Computed values

## tetragonal NpNa4O5 [I4/m]
r2SCAN+rVV10 results
bulk modulus: 63 GPa

## monoclinic MoHoO4Cl [C2/m], at 300 K
r2SCAN results
lattice thermal conductivity within one 100 nm grain (a): 1.6 W/(m K)
lattice thermal conductivity within one 100 nm grain (b): 1.5 W/(m K)
lattice thermal conductivity within one 100 nm grain (c): 1.8 W/(m K)

## orthorhombic Ni2PdPtFe4 [Cmmm], at 2.5 GPa
PBEsol+DMFT results
calculated band gap: 0.00 eV

## chalcopyrite GaCuSe2, H interstitial
HSE06 results
transition level above valence band (+1/-1): 1.03 eV
transition level below conduction band (+1/-1): 0.39 eV

## monoclinic PuYbGe2O7 [C2]
r2SCAN+U results
field gradient Vzz (Ge): 6.41 ×10²¹ V/m²
field gradient's asymmetry (Ge): 0.14
quadrupole coupling size (Ge): 30.4 MHz
highest NQR line (Ge): 5.06 MHz

## Cs2GeI4 [I4/mmm], (100) surface, 5.8 Å film
HSE06 results
surface energy: 0.08 J/m2

## cinnabar (HgS) [P3221]
DD-r2SCANH with spin-orbit coupling results
calculated band gap: 2.37 eV
expt.: band gap = 2.1 eV (red form)

## naquite (FeSi)
revTPSS results
elastic constant C33: 451 GPa
elastic constant C44: 176 GPa
elastic constant C66: 176 GPa
expt.: C44 = 125.2 GPa (single crystal, 300 K)

## BaCo2(PO4)2 [P-3]
r2SCAN+U results
distance to the next valence band of its spin: 0.00 eV

## monoclinic Pt5Mn3 [P2/m]
SevenNet-0 (machine-learned potential) results
volume: 15.1 Å³/atom

## crystalline Ta3MoC4 in contact with a-ZrO2, with 4.5 O/nm² at the interface
r2SCAN with HSE06 band edges results
remark: a learned potential made the glass; doubtful
hole barrier: 2.58 eV

## tetragonal Na5C2N7 [I4/mmm]
r2SCAN results
remark: without LO-TO splitting
highest zone-center phonon: 2176 cm-1